First-principles data

Q: What does DFT (r2SCAN) give for K2Ta2O3F6 (space group Pnma)?
A: The me* is 2.50 m_e.

Q: What does DFT (r2SCAN) give for Bi2 Mo1 O6 (110) (space group Cmce, No. 64) (outermost layer O, subsurface Bi, O and MoO2)?
A: The surface relaxation Δz of the outer O atoms (relative to the slab center, outward positive) is -0.09 Å.

Task: estimate the DFT (LDA) result for B2 Ga2 In1 P5 (space group Cm, No. 8).
Answer: mean atomic volume 16.8 A^3/atom

Q: What does SCAN+rVV10 give for Li2CdGeSe2Te2 (space group Aem2) (remark: doubtful: it includes the strain energy of another functional's geometry)?
A: The energy per atom referenced to the Fmm2 atomic arrangement is 95.53 meV per atom.

Q: What does hybrid DFT (HSE06) give for SrCaZnAs2 (space group Cmc21) (+0.8% biaxial strain in the (100) plane)?
A: The mean atomic volume is 25.6 A^3/atom.

Task: estimate the hybrid DFT (HSE06) result for Mn4Se3S (space group P-43m) (on the lattice of Mg4Se3S).
Answer: net spin moment 2.50 μ_B/atom

Task: estimate the DFT (r2SCAN) result for Ag1 Ir2 Sc3 (space group P4/mmm, No. 123).
Answer: worst-axis ρ0λ 21.3 ×10⁻¹⁶ Ω m²

Q: What does hybrid DFT (HSE06) give for Y4Zn2MgAl (space group P4/mmm) (1 + 1 superlattice) (remark: doubtful: it includes the strain energy of another functional's geometry)?
A: The formation energy from the elements is -0.37 eV per atom.

When K2Hg3Sn2S8 (Aea2) is measured, a = 19.563, b = 9.853, c = 8.467 Å (293 K, diffraction, on the paper's own axes).
Task: estimate the DFT-PBEsol result for K2Hg3Sn2S8 (space group Aea2).
Answer: lattice parameter a 19.585 Å, cell length b 9.868 Å and cell length c 8.511 Å

Task: estimate the hybrid DFT (HSE06) result for strontium orthogermanate (011) (space group P2_1/c, No. 14) (outermost layer O, subsurface O, O and Ge, from the bulk band edges).
Answer: surface electron affinity 1.82 eV

Task: estimate the r2SCAN+U+rVV10 result for Cl6 Fe1 Mo1 (space group P-31c, No. 163).
Answer: average volume of iron atoms by Bader partitioning 9.2 Å3, average volume of molybdenum atoms by Bader partitioning 13.8 Å3 and average volume of chlorine atoms by Bader partitioning 27.8 Å3

Task: estimate the DFT (r2SCAN) result for Co14 Ga3 Y2 (space group R3m, No. 160).
Answer: magnetic polarization J 1.06 T and degree of spin polarisation at the Fermi energy -38 %